Simulation summary

DFT-r2SCAN predicts that Cu1 Ir6 Ti5 (Immm) has an interband imaginary permittivity ε″ at 0.5 eV of 27, an interband imaginary permittivity ε″ at 0.75 eV of 17, an interband imaginary permittivity ε″ at 1 eV of 21, an interband imaginary permittivity ε″ at 1.25 eV of 25, an interband imaginary permittivity ε″ at 1.5 eV of 28 and an interband imaginary permittivity ε″ at 2 eV of 30. DFT-r2SCAN gives Bi1 O3 Sc1 (R3m) a cell volume per atom of 14.7 Å3/atom. When Bi1 O3 Sc1 (C2) is measured, the volume is 13.73 Å³/atom (diffraction).